Fe3Cu5 in P2/m, No. 10 (at 16 gigapascals) was studied in r²SCAN (remark: doubtful), where its magnetic moment equals 0.00 Bohr magnetons per atom.
Si2B in I4_1/amd, No. 141 was studied in r²SCAN, where its magnetic moment equals 0.00 Bohr magnetons per atom.
When Fe0.5Ni0.5 (alloy, Fm-3m) is measured, the saturation moment per atom is 1.69 μB (experimental value quoted from Swartzendruber et al.). L10 NiFe was studied in HISS, where its magnetic moment equals 1.88 Bohr magnetons per atom.
Within r²SCAN, CrAl4C4 in P6_3/mmc, No. 194 (remark: the magnetic order is undecided) is found to have a magnetic moment of 0.19 Bohr magnetons per atom.
MnNi2As in P4/mmm, No. 123 (biaxially strained by -1.6% in the (001) plane) was studied in MS-B86bl, where its magnetic moment equals 0.03 Bohr magnetons per atom.
CaCu3O4 in Cmmm, No. 65 was studied in GGA-PBEsol, where its magnetic moment equals 0.04 Bohr magnetons per atom.
Within r²SCAN, La5AgZn4 in P4/mmm, No. 123 is found to have a magnetic moment of 0.02 Bohr magnetons per atom.
CaLaCo4As4 in P4/mmm was studied in r²SCAN (remark: the magnetic order is undecided), where its magnetic moment equals 0.38 Bohr magnetons per atom.
Within r²SCAN, Sn2Cl3F5 in C2/c, No. 15 is found to have a magnetic moment of 0.00 Bohr magnetons per atom.
Within r2SCAN+rVV10, Cu5(NH3)4(CN)6 in P2_1/c, No. 14 is found to have a magnetic moment of 0.00 Bohr magnetons per atom.
Within r2SCAN+U, Fe10OF19 in Amm2 is found to have a magnetic moment of 0.03 Bohr magnetons per atom.
Within r²SCAN, K2Au in Fm-3m, No. 225 is found to have a magnetic moment of 0.24 Bohr magnetons per atom.